First-principles data

lithium zinc fluoride (Li2ZnF4) (Cmmm, orthorhombic) was studied in r2SCAN, of the electrons alone, at long wavelengths, where its n equals 1.444 and its linear birefringence equals 0.052.

yttrium hydride (YH) (P-3m1, trigonal) was studied in DFT-PBEsol, where its ΔEf equals -0.55 eV atom⁻¹.

Within DFT (r2SCAN), La2W2C3 (C2/m) is found to have a total magnetic moment per atom of 0.00 Bohr magnetons per atom.

Within DFT-PBEsol, vanadium niobium carbide (VNbC2) (P-6m2, hexagonal) is found to have a lowest q = 0 optical phonon frequency ν_opt (minus sign if imaginary) of 282.9 cm^-1, a phonon-induced electrical resistivity parallel to the basal plane at 300 K of 38.79 μΩ·cm, a phonon-limited electrical resistivity ρc at 300 K of 13.82 μΩ·cm, a λ of 1.080 and an electron mean free path (EMFP) at 300 K of 4.186 nm.

Within WC, tantalum arsenide (TaAs) (I4_1md, tetragonal) (in the TaP lattice) is found to have a calculated energy gap of 0.00 eV.

lead bismuth telluride (PbBi2Te2) (P-3m1, trigonal) (wavelength: 350, thickness: 10) was studied in DFT-PBEsol, where its power reflection coefficient at 350 nm equals 78 %, its localized surface plasmon resonance quality factor −ε1/ε2 at 350 nm equals 2.09, its CIELAB L* equals 90, its colour coordinate a* equals 0.00, its CIE 1976 colour parameter b* equals -1 and its C* equals 1.

Within DFT (r2SCAN), the Zr-Pt-Cu-Al compound Zr3Pt2CuAl3 (P-62m, hexagonal) is found to have a mass per unit volume of 8.58 g/cc, an energy above the convex hull of competing phases of 30 meV/atom, a cohesive energy (E_coh) of 5.68 eV atom⁻¹ and a DOS(EF) of 0.49 per eV per atom.

lithium platinum palladium fluoride (Li4PtPdF12) (R-3m, rhombohedral) was studied in DFT-PBE, where its volume per atom equals 14.3 Å³/atom.

Within r2SCAN+rVV10, zinc iridium telluride (ZnIr2Te4) (Fd-3m, cubic) is found to have a lowest zone-center optical phonon frequency of 71 cm^-1 and a phonon ω_max of 209 cm^-1.

uranium niobium nitride (UNbN2) (R-3m, rhombohedral) was studied in DFT (r2SCAN), where its site magnetic moment (max.) equals 1.56 Bohr magnetons, its volume magnetization μ0M equals 0.46 T, its magnitude of the spin polarisation P at the Fermi energy equals 7 % and its energetic preference for ferromagnetism over the lowest-lying alternative ordering equals 23 meV per magnetic atom.

Experimentally, unstrained CuBiSCl2 (Cmcm) has a volume of 21.81 Å³/atom (diffraction). CuBiSCl2 (Cmcm) (-3% uniaxial strain along [010]) was studied in DFT-PBEsol (remark: doubtful: it relaxed to a cell whose proportions differ from the given one's by over 8%), where its volume per atom equals 20.7 Å³/atom.

potassium tungsten phosphide (K3WP3) (Cmce, orthorhombic) was studied in r2SCAN+rVV10, where its mass per unit volume equals 3.18 g/cc, its energy above the convex hull of competing phases equals 107 meV/atom, its cohesive energy (E_coh) equals 3.54 eV atom⁻¹ and its DOS(EF) equals 0.18 per eV per atom.